potassium tetrachloroferrate(III) (Pnna) / r²SCAN+U+rVV10 / volume per atom: 27.9 A^3/atom [measured: KFeCl4 (P21): volume 29.37 Å³/atom (293 K, diffraction)]
VSCl (C2/m) / r²SCAN+rVV10 / largest site-resolved magnetic moment: 1.72 Bohr magnetons / volume magnetization μ0M: 0.39 T / energy change from FM to the most stable non-FM ordering: 2 meV per magnetic atom